Computed values

| Formula | Space group | System | Method | Result | lab value |
|---|---|---|---|---|---|
| AlPSe2S2 | P222 | - | r²SCAN+rVV10 and r²SCAN | mean energy of the longitudinal polar phonons 50 meV | - |
| MnP3O9 | Pccn | - | r²SCAN+U | energy separation to the next valence band of the same spin 0.05 eV | - |
| SrLaNiRuO6 | Pc | - | r2SCAN meta-GGA | mean free path above which phonons carry half of the heat at 300 K (Boltzmann transport, r²SCAN) 61.9 nm; 4ph scattering rate Γ_4ph normalised by the total rate for heat-carrying modes at 300 K (BTE with r2SCAN force constants) 6.0 % | - |
| Cs3Sr2NpSe6 | C2/m | - | r²SCAN+rVV10 | electron occupation of the 5p subshell per cesium atom 6.0; centroid of the occupied Cs 5p PDOS (E_VBM = 0) -8.16 eV; electron occupation of the 6d subshell per neptunium atom 2.5; electron occupation of the 5f subshell per neptunium atom 3.9; centroid of the occupied Np 5f PDOS (E_VBM = 0) -0.87 eV; electron occupation of the 4p subshell per selenium atom 5.0 | - |
| body-centered tetragonal In | - | (100) biaxial strain, ε = +3% | r²SCAN+SOC | electronic density of states near the Fermi level (within about 0.2 eV) 0.418 states/eV per atom; mean Fermi velocity ⟨vF⟩ 15.93 10⁵ m/s; direction-averaged Drude plasma frequency 10.28 eV; product of resistivity and electron mean free path, averaged over directions 7.654 10⁻¹⁶ Ω m²; direction-averaged in-plane stress σip (positive for tension) 1.883 GPa | unstrained In (I4/mmm): plasma energy = 10.9 eV (unrestricted Drude plus two-Lorentz fit) |
| Lu2FeAl4Ge2 | I4/mmm | - | r2SCAN meta-GGA | electron occupation of the 3p subshell per aluminum atom 2.1; aluminum 3p band centre (filled states only, Fermi level at zero) -3.87 eV; electron occupation of the 4s subshell per germanium atom 1.3; germanium 4s band centre (filled states only, Fermi level at zero) -8.88 eV; electron occupation of the 4p subshell per germanium atom 3.0; germanium 4p band centre (filled states only, Fermi level at zero) -3.04 eV | - |
| TiFeAs | P-62m | - | PBEsol+DMFT | largest screened d-shell local moment in the paramagnetic phase 0.529 μ_B; highest instantaneous on-site magnetic moment of the d electrons 1.795 μ_B; m*/m_band 1.531 | - |
| GaAlPAs | R3m | - | r2SCAN meta-GGA | theoretical band gap 1.68 eV | - |